Computed values

Y2TeI2 (R-3m); r²SCAN+rVV10; volume 34.0 Å³ per atom
InPF$_{6}$ (R-3); r2SCAN; volume 14.1 Å³ per atom
MoIr (P4/mmm); HISS; volume 14.4 Å³ per atom; vs lab value: MoIr (Pmma): volume = 14.64 Å³/atom (diffraction)
SrRuGe$_{3}$ (I4mm); r2SCAN; volume 20.3 Å³ per atom
Zr$_{4}$RhGa (I422); PBEsol; volume 19.3 Å³ per atom
strontium zincate (R-3m), biaxially strained by +1% in the (10-10) plane; SevenNet-0 (machine-learned potential); volume 19.9 Å³ per atom; vs lab value: unstrained SrZnO2 (Pnma): volume = 13.90 Å³/atom (diffraction)
TbRhO3 (Pnma); r2SCAN; volume 11.5 Å³ per atom; vs lab value: volume = 11.51 Å³/atom (294 K, diffraction)
SrCu$_{2}$GeSe$_{4}$ (I-42m); SevenNet-l3i5 (machine-learned potential); volume 24.2 Å³ per atom
B$_{7}$NP$_{6}$ (I-4m2), biaxially strained by +1.5% in the (001) plane; r2SCAN; volume 11.0 Å³ per atom
CsMg(BF$_{4}$)$_{3}$ (R-3); r2SCAN; volume 16.2 Å³ per atom
downeyite (selenium(IV) oxide); HSE06+D3(BJ); volume 14.4 Å³ per atom; vs lab value: volume = 14.65 Å³/atom (173 K, diffraction)
Cu2GeSTe2 (Cm); HSE12s+SOC; volume 24.1 Å³ per atom
Mg$_{4}$ZnO$_{5}$ (Immm), pressurized to 6 GPa; rigid-ion Morse (force field); volume 9.1 Å³ per atom
ZnTi2Te4 (Fd-3m); r2SCAN; volume 27.8 Å³ per atom
ScGaO3 (C2/m); PBE0; volume 11.8 Å³ per atom
Ba$_{2}$ZrTaO$_{6}$ (Fm-3m); HSEsol+SOC; volume 13.8 Å³ per atom
Ga$_{4}$AlSb$_{5}$ (Cm), biaxially strained by +0.8% in the (11-20) plane; PBEsol; volume 29.0 Å³ per atom
Mg$_{2}$GeSe$_{4}$ (I-4); r²SCAN+rVV10; volume 25.8 Å³ per atom
Zr$_{2}$SiC (P6$_{3}$/mmc); PBEsol; volume 15.8 Å³ per atom
Sc$_{3}$SiSe$_{2}$ (C2/m), Immm ordering; MACE-MPA-0 (machine-learned potential); volume 20.5 Å³ per atom
WSi2N4 (R3m); r2SCAN; volume 10.6 Å³ per atom
BaHo$_{2}$NiO$_{5}$ (Immm); r²SCAN+U; volume 13.5 Å³ per atom; vs lab value: volume = 13.66 Å³/atom (diffraction)
TiS2 (P-3m1); HSE06+D3; volume 17.9 Å³ per atom; vs lab value: volume = 18.96 Å³/atom (diffraction)
Sr$_{2}$ScO$_{3}$F (P4/nmm); SevenNet-l3i5 (machine-learned potential); volume 15.6 Å³ per atom
Y$_{6}$Rh$_{5}$Pd (Cmmm); r2SCAN; volume 20.2 Å³ per atom
ScZn$_{3}$AlO$_{6}$ (R3m), biaxially strained by -1.5% in the (11-20) plane; SevenNet-0 (machine-learned potential); volume 11.5 Å³ per atom
Mn$_{3}$Ti$_{3}$Se$_{8}$ (R-3m); r2SCAN; volume 22.6 Å³ per atom
Sr$_{5}$Ga$_{5}$Si (P-6m2); r2SCAN; volume 26.6 Å³ per atom
wurtzite gallium(III) nitride, biaxially strained by +1% in the (10-10) plane; HSE06; volume 11.5 Å³ per atom; vs lab value: unstrained GaN (P63mc): volume = 11.52 Å³/atom (diffraction)
Sc$_{2}$ZrO (P6$_{3}$/mmc); PBEsol; volume 16.8 Å³ per atom
Ba$_{24}$Bi$_{15}$O$_{60}$(NO$_{4}$) (R3m); r2SCAN; volume 18.2 Å³ per atom
KHo(SO4)2·H2O (P21/c); r2SCAN; volume 12.3 Å³ per atom; vs lab value: volume = 12.44 Å³/atom (293 K, diffraction)